Calculated properties

Task: estimate the r2SCAN result for CuAl3Te5 (space group P1).
Answer: heat of formation -0.49 eV per atom

Q: What does r2SCAN give for K5Cs2O2I3 (space group I4/mmm, tetragonal)?
A: The ε_∞ is 2.96.

Task: estimate the r2SCAN+rVV10 result for Tl2PbSb2Te5 (space group R3m).
Answer: bulk modulus B_0 36 GPa

Q: What does HSE06 give for iodine(I) chloride (space group Cmcm, orthorhombic)?
A: The calculated energy band gap is 2.36 eV.

Task: estimate the r2SCAN result for Ti8H7 (space group Fm-3m, cubic).
Answer: ρ 4.47 g/cm^3, energy relative to competing phases 60 meV atom⁻¹, crystal binding energy relative to isolated atoms 3.92 eV per atom and density of states at the Fermi level 0.89 per eV per atom

Task: estimate the r2SCAN+rVV10, from the optical spectrum result for ScMgH4 (space group P4/mmm).
Answer: intraband plasma energy ħω_p 4.10 eV

Task: estimate the r2SCAN result for HgCa2N (space group Cmcm, orthorhombic).
Answer: magnetization M 0.00 μ_B/atom

Q: What does r2SCAN+U give for CoLiRb2F6 (space group P-1, triclinic)?
A: The atomic volume is 14.1 Å3/atom.

Task: estimate the r2SCAN result for ZnIr4MgKAs2 (space group P4/mmm, tetragonal) (spin-unpolarized).
Answer: calculated energy band gap 0.00 eV

Q: What does PBEsol with the coupling to phonons give for Bi4Ba3Li4 (space group Immm, orthorhombic)?
A: The Sommerfeld constant γ is 6.01 mJ/(mol K²).

Task: estimate the PBEsol result for TiSiO4 (space group I-4m2).
Answer: lowest zone-center optical phonon frequency (negative if imaginary) 247.2 cm^-1, mean clamped-ion dielectric constant 5.022, lattice thermal conductivity (κ_xx + κ_yy + κ_zz)/3 at 300 K 23.55 W m-1 K-1, phonon thermal conductivity κ_ph in the plane normal to c at 300 K 23.95 W m-1 K-1, lattice contribution to the c-axis thermal conductivity at 300 K 22.73 W m-1 K-1 and mean phonon thermal conductivity κ_ph at 300 K, excluding phonon-isotope scattering 23.70 W m-1 K-1

Task: estimate the PBEsol result for defect chalcopyrite CdGa2Te4 (space group I-4).
Answer: Hill shear modulus 17.48 GPa, aggregate Young's modulus Y (VRH) 44.06 GPa, C11 44.73 GPa, C12 19.06 GPa and C13 25.54 GPa

Task: estimate the r2SCAN result for alpha-Na3PO4 (space group P-421c) (no spin).
Answer: heat of formation -2.37 eV per atom
Experimentally, Na3PO4 (P-421c) has a formation enthalpy of -1925 kJ/mol (298 K).

Task: estimate the an independent-particle absorption spectrum (r2SCAN, shifted to HSE06's gap) result for CdSiSe2S (space group C2221, orthorhombic).
Answer: Δn at 589 nm 0.050, RI at 589 nm 2.47 and calculated absorption onset relative to the band gap 0.17 eV

Task: estimate the HSE06 result for Hg3Te2Cl2 (space group I213, cubic).
Answer: calculated energy band gap 2.86 eV
Experimentally, it has a band gap of 2.63 eV (295 K, absorption edge).

Task: estimate the PBEsol result for Pd3Mg (space group Pm-3m, cubic) (with the lattice vectors of LaPd3).
Answer: calculated energy band gap 0.00 eV